Computed values

| formula | space group | case | method | remark | result | measured |
|---|---|---|---|---|---|---|
| BaAu2O4 | No. 88 | H at an interstitial site, reservoirs: phases into which the host would decompose | r2SCAN with HSE06 band edges | further charges may be stable | E_form (EF at midgap) 1.48 eV | - |
| Cs2ZrAs2 | No. 72 | - | r2SCAN+rVV10 | - | size of the Zr NMR quadrupolar coupling CQ 43.3 MHz; maximum zirconium nuclear quadrupole resonance (NQR) frequency 13.0 MHz; Vzz(As) 9.90 ×10²¹ V/m²; ηQ(As) 0.30; size of the As NMR quadrupolar coupling CQ 74.5 MHz; maximum arsenic nuclear quadrupole resonance (NQR) frequency 37.8 MHz | - |
| Li2CrUSe4 | No. 10 | - | r²SCAN | - | intraband plasma frequency 0.92 eV; root-mean-square Fermi velocity 1.70 ×10⁵ m/s; electrical resistivity times electron MFP 108 ×10⁻¹⁶ Ω m²; minimum plasma frequency 0.56 eV; Drude plasma energy (maximum over directions) 1.11 eV; resistivity scaling figure of merit ρλ for the best axis 81.4 ×10⁻¹⁶ Ω m² | - |
| Cu2MgSiTeSe3 | No. 8 | - | r²SCAN | - | main Raman peak position 197 cm⁻¹; Raman peak area percent (strongest line) 43; Raman scattering efficiency S of the strongest mode 5800 ×10⁻⁹ per cm per sr; combined scattering efficiency of all Raman-active modes 14000 ×10⁻⁹ per cm per sr; average electronic dielectric constant 7.74 | - |
| Rh6IrPd | C2/m | - | r²SCAN | - | volume-normalised absorption cross-section of a small spherical particle in water over 400–700 nm 6.5 μm²/μm³; volume-normalised absorption cross-section of a small spherical particle in water over 700–1350 nm 1.4 μm²/μm³ | - |
| KLiTlBr3 | No. 11 | - | r2SCAN+rVV10 | - | size of the Li NMR quadrupolar coupling CQ 0.046 MHz; maximum lithium nuclear quadrupole resonance (NQR) frequency 0.026 MHz; Vzz(Tl) -5.38 ×10²¹ V/m²; ηQ(Tl) 0.83 | - |
| Ti4PdInC2 | No. 187 | - | GGA-PBEsol | without LO-TO splitting | highest Γ-point phonon frequency 642 cm⁻¹ | - |
| C4H3Cl2NS | No. 14 | - | r2SCAN+rVV10 | - | atomic volume 14.0 Å^3/atom | volume 15.05 Å³/atom (293 K, diffraction) |
| Ra2LaSbO6 | No. 148 | - | GGA-PBEsol | - | lowest Γ-point phonon frequency excluding acoustic modes (imaginary reported as negative) 17.80 cm⁻¹; average ε∞ 4.476; mean long-wavelength refractive index 2.116; birefringence (ne − no) -0.006 | - |
| HfMnAs2 | No. 164 | - | r²SCAN | - | average Bader charge of Hf 1.73 e; average Bader charge of Mn 0.97 e; average Bader charge of As -1.35 e | - |
| SrSbSe2F | No. 129 | - | HSE06+SOC | - | thermopower of the undoped material at 600 K assuming DOS-proportional scattering 40 μV/K; thermopower of the undoped material at 900 K assuming DOS-proportional scattering 44 μV/K | - |
| Mg2Ni3O8 | No. 186 | - | r2SCAN+U shifted to the HSE06 gap | - | ordinary refractive index at 589 nm 3.08; refractive index at 589 nm for light polarized along c 2.84 | - |
| CdH2Cl2 | No. 12 | - | r2SCAN+rVV10 | - | formation energy from the elements -0.85 eV atom⁻¹ | - |
| Cd3BeS4 | No. 215 | temperature: 300 K | r²SCAN | - | cubic anharmonic force as a percentage of the harmonic force at classical thermal displacements 21; percent of heat-carrying phonon scattering due to four-phonon processes 15; percentage of κ_lat carried by phonon coherences 2 | - |
| Cu3TeS3F | R3m | - | r²SCAN | - | powder SHG coefficient 93.4 pm/V; largest nonlinear optical coefficient d with fundamental and second harmonic polarised in the same direction 139 pm/V; Miller's ratio 0.146 pm/V | - |
| ordered InAs0.5P0.5 | No. 122 | O substitutional on P | r2SCAN+rVV10 with HSE06 band edges | - | (+/0) donor level above the valence band 0.86 eV; donor ionization energy (+/0) 0.05 eV | - |
| plattnerite (PbO2) | - | - | r²SCAN | - | atomic volume 14.1 Å^3/atom | volume 13.88 Å³/atom (diffraction) |
| CdAlBiTe | R3m | - | r2SCAN+rVV10 shifted to the HSE06 gap | - | calculated onset–gap separation (E_onset − E_gap) 0.10 eV; E_onset (direct absorption, α = 10/μm) 2.11 eV; direct optical absorption coefficient α at λ = 589 nm 9.9 per μm; ideal solar cell efficiency for a 0.5 μm thick absorber with direct absorption only 19.4 % | - |
| ScV(PO4)2 | C2/m | - | r2SCAN+U | - | compression modulus 110 GPa | - |
| Mg8S3O2SeTe2 | No. 25 | - | GGA-PBEsol | - | power reflection coefficient at 589 nm 17.92 %; index of refraction at 589 nm 2.465; index of refraction at 193 nm 2.082; absorption index k at 193 nm 1.932 | - |
| ordered Mo3Ge0.5Si0.5 | No. 200 | - | r²SCAN | - | real part of the dielectric function at 633 nm 7.6; optical dielectric constant (imaginary part, 633 nm) 33 | - |
| Hf3VS8 | No. 166 | - | MN15-L | - | spin polarization around the Fermi energy 92.65 % | - |
| I4mm Pb2ZrTiO6(100) [perovskite (110)] on P-4m2 Si3Ge(210) [diamond structure (310)] | - | - | r2SCAN+rVV10 | - | work of separation (WoS) 1.95 J m-2; minimum atom–atom distance between film and substrate 1.68 Å | - |
| TiTaZnC | - | thin film exposing the (11-20) face, roughly 9 angstroms thick, using the ordered phase's crystallographic axes, outermost titanium atoms replaced by aluminum | HSE12s+SOC | - | calculated energy gap 0.00 eV | - |
| Sr2CrN3 | No. 2 | vacancy on the Sr sublattice, crystallographic site 2i, (x, y, z) = (0.34, 0.56, 0.3) | r2SCAN with HSE06 band edges | further charges may be stable | number of unpaired electrons per defect of charge -1 1; number of unpaired electrons per defect of charge -2 0.00 | - |
| Sc2BiTe | No. 57 | - | r²SCAN | - | calculated density 6.62 g/cm3; E_compound − E_competing phases -10 meV/atom; cohesive energy 4.26 eV atom⁻¹; electronic DOS g(EF) 0.50 per eV per atom | - |
| InSbSe | No. 8 | - | r2SCAN+rVV10 | - | phonon cut-off frequency ν_max 221 cm⁻¹; frequency of the highest longitudinal optical (LO) mode at the Γ point 221 cm⁻¹; mean phonon frequency 123 cm⁻¹; Debye temp. (from avg. phonon frequency) 236 K; maximum phonon gap 34 cm⁻¹; energy of zero-point lattice vibrations 22.8 meV/atom | - |
| TaW2 | No. 227 | - | MS2 | - | electronic density of states near the Fermi level (within about 0.4 eV) 0.900 states/eV per atom | - |
| C9H7FN2O | No. 19 | - | r2SCAN+rVV10 | - | effective mass of holes in the a direction 1.3 m0; mh* along b 36 m0 | - |
| ordered SrSe0.2S0.8 | No. 12 | H at an interstitial site | r2SCAN+rVV10 with HSE06 band edges | - | (+/-) transition level above the valence band 1.99 eV; (+/-) transition level below the conduction band 1.30 eV | - |
| ordered Ba0.5Sr0.5CO3 | No. 15 | - | r2SCAN+SOC | - | SOC-induced valence-band spin splitting 0.00 meV; coefficient α of the SOC-induced valence-band spin splitting 0.00 eV Å; magnitude of the conduction-band spin splitting 0.00 meV; coefficient α of the linear-in-k spin splitting in the conduction band 0.00 eV Å | - |
| SrLa2B15H2 | No. 139 | wavelength: 633, thickness: 10 | GGA-PBEsol | - | reflectance difference between polarizations at 633 nm 2 points; volume-normalized absorption cross-section of a small spherical particle in water, averaged over λ = 400–700 nm 8.7 μm² per μm³; volume-normalized absorption cross-section of a small spherical particle in water, averaged over λ = 700–1350 nm 20.8 μm² per μm³; mean interband contribution to Im ε between 800 and 2500 nm 13.7 | - |